Calculated properties

Crystal & Symmetry & Case & observed & Theory & Average volume per atom [Å^3/atom] \\
\hline
Sc$_{8}$Ge$_{2}$N$_{2}$Se$_{3}$S & C2/m & - & - & PBEsol & 17 \\
CsO (cesium peroxide) & Cmce & +0.75% strain applied along the [010] axis & unstrained CsO (Immm): volume 26.11 Å³/atom (diffraction) & PET-MAD-S 1.6 (machine-learned potential) & 26 \\